First-principles data

PBEsol gives orthorhombic Ba$_{2}$CuO$_{3}$ (Immm) (biaxially strained by +3.6% in the (001) plane) a calculated band gap of 0.00 eV.

HSE06 gives monoclinic BaTeO$_{3}$ (P2$_{1}$/m) a calculated band gap of 3.89 eV. Experiment gives it a band gap of 3.7 eV (powder, diffuse reflectance).

HSE06 gives monoclinic GaAl$_{4}$As$_{5}$ (P2$_{1}$) a calculated band gap of 2.16 eV.

HISS predicts that monoclinic Sc$_{10}$Sb$_{3}$As$_{5}$Se$_{2}$ (Pm) has a calculated band gap of 0.00 eV.

HSE06 predicts that monoclinic K$_{2}$In$_{2}$Te$_{3}$ (C2/m) has a calculated band gap of 1.63 eV.

r2SCAN predicts that monoclinic Pb$_{5}$Se$_{3}$Te$_{2}$ (C2/m) has a calculated band gap of 0.83 eV.

HSE06 gives a (110) slab of tetragonal Mg$_{4}$CuO$_{5}$ (I4/mmm) (slab thickness = 8.4 Å) (remark: doubtful) a calculated band gap of 0.53 eV.

r2SCANh predicts that cubic La$_{2}$O$_{3}$ (Ia$\bar{3}$) has a calculated band gap of 4.67 eV. Measurements on La2O3 (C-form, Ia-3) find an optical gap of 5.6 eV (film, onset of strong absorption, UV absorption edge).

r2SCAN predicts that orthorhombic Ba$_{3}$In$_{3}$Al$_{2}$ (Cmcm) has a calculated band gap of 0.00 eV.

HSE06 predicts that LiAgCaBr4 (Imma) has a calculated band gap of 4.30 eV.

r2SCAN+U predicts that orthorhombic SrV$_{2}$O$_{6}$ (Pnma) has a calculated band gap of 3.15 eV.

HSE06 predicts that monoclinic C$_{4}$H$_{7}$N$_{5}$O$_{2}$ (P2$_{1}$/c) has a calculated band gap of 5.02 eV.

DD-RSH-CAM predicts that orthorhombic Rb$_{2}$K$_{3}$AgO$_{2}$Te (Pmm2) (biaxially strained by +2% in the (100) plane) has a calculated band gap of 3.68 eV.

r2SCAN gives tetragonal La$_{2}$Ag$_{3}$ZnSn$_{4}$ (P$\bar{4}$m2) a calculated band gap of 0.00 eV.

evGW0@r2SCAN gives stannite Cu$_{2}$ZnSiTe$_{4}$ a calculated band gap of 0.86 eV. Experimentally, Cu2ZnSiTe4 (I-42m) has a band gap of 1.47 eV (tetragonal).

DSH gives AuBiS2 (R-3m) a calculated band gap of 1.56 eV.

optB88-vdW predicts that tetragonal Cs$_{2}$NaVClF$_{5}$ (I4mm) (ferromagnetic order) has a calculated band gap of 0.37 eV.

BEEF-vdW gives W (Fd-3m) a calculated band gap of 0.00 eV. In experiments on W (phase not stated), the band gap is 0 eV (a metal, no gap).

HISS gives Cu3NbSe3Te (R3m) a calculated band gap of 2.13 eV.

HSE06 gives rhombohedral GeSb$_{2}$Te$_{4}$ (R3m) (remark: without spin-orbit coupling) a calculated band gap of 0.43 eV.

HSE06 predicts that tetragonal LiAlGeS$_{4}$ (I$\bar{4}$) has a calculated band gap of 3.83 eV.

r2SCAN+rVV10 predicts that monoclinic Pb(BF$_{4}$)Br (C2/m) has a calculated band gap of 4.06 eV.

r2SCAN+D3(BJ) predicts that orthorhombic Cu$_{4}$CdHgCl$_{8}$ (Amm2) has a calculated band gap of 0.55 eV.

HSE06 gives ZnAu2O4 (I41/amd) a calculated band gap of 2.49 eV.